K2PtCl4 (P4/mmm): theory against experiment

Lattice constant a
- calculated, GGA-PBE: 7.09 Å
- calculated, r²SCAN: 7.032 Å
- calculated, GGA-PBEsol: 6.933 Å
- experiment: 7.017 Å
- experiment: 7 Å (H1_5 type)
- experiment: 6.99 Å (K2PtCl4 type)
- experiment: 7.004 Å (tetragonal)

Volume
- calculated, MS-B86bl: 32.96 Å³/atom
- calculated, LDA: 25.89 Å³/atom
- calculated, GGA-PBE: 30.95 Å³/atom
- calculated, GGA-PBEsol: 28.41 Å³/atom
- calculated, r²SCAN: 29.05 Å³/atom
- calculated, r2SCAN+rVV10: 27.95 Å³/atom
- calculated, PET-OMAD-S (machine-learned potential): 28.5 Å³/atom
- calculated, PET-OMat-S+D3(BJ) (machine-learned potential): 28.63 Å³/atom
- calculated, PET-MAD-S 1.6 (machine-learned potential): 28.92 Å³/atom
- experiment: 29.23 Å³/atom (diffraction)

Heat capacity at 300 K
- calculated, PET-OMAD-S (machine-learned potential): 173.6 J/(K mol K2PtCl4)
- calculated, r²SCAN: 172.6 J/(K mol K2PtCl4)
- calculated, GGA-PBEsol: 174.4 J/(K mol K2PtCl4)
- experiment: 180.2 J/(mol K) (heat capacity, 298 K)

Formation energy
- calculated, PET-MAD-S 1.6 (machine-learned potential): -1.601 eV/atom
- calculated, LDA: -1.527 eV/atom
- calculated, r2SCAN+rVV10: -1.615 eV/atom
- calculated, GGA-PBE: -1.388 eV/atom
- calculated, MS-B86bl: -1.29 eV/atom
- calculated, PET-OMat-S+D3(BJ) (machine-learned potential): -1.567 eV/atom
- calculated, PET-OMAD-S (machine-learned potential): -1.374 eV/atom
- calculated, GGA-PBEsol: -1.389 eV/atom
- calculated, r²SCAN: -1.585 eV/atom
- experiment: -1054.4 kJ/mol, or -1.5612 eV/atom (formation enthalpy, 298 K)
- experiment: -1054 kJ/mol, or -1.561 eV/atom (formation enthalpy, 298.15 K, National Bureau of Standards selected thermochemical value)
- experiment: -254.7 kcal/mol, or -1.578 eV/atom (formation enthalpy, 298 K)

Lattice constant c
- calculated, GGA-PBEsol: 4.109 Å
- calculated, GGA-PBE: 4.232 Å
- calculated, r²SCAN: 4.127 Å
- experiment: 4.13 Å (tetragonal)
- experiment: 4.133 Å

Density
- calculated, r2SCAN+rVV10: 3.52 g/cm³
- calculated, GGA-PBEsol: 3.489 g/cm³
- calculated, GGA-PBE: 3.18 g/cm³
- calculated, r²SCAN: 3.38 g/cm³
- experiment: 3.38 g/cm³ (tetragonal, 298 K)
- experiment: 3.305 g/cm³
- experiment: 3.382 g/cm³ (tetragonal)

Highest zone-center phonon (calculated without LO-TO splitting)
- calculated, r2SCAN+rVV10: 330 cm⁻¹
- calculated, GGA-PBEsol: 334.8 cm⁻¹
- calculated, r²SCAN: 328.8 cm⁻¹
- calculated, PET-OMAD-S (machine-learned potential): 333.9 cm⁻¹
- calculated, GGA-PBE: 317.2 cm⁻¹
- experiment: 333 cm⁻¹ (vibrational spectroscopy)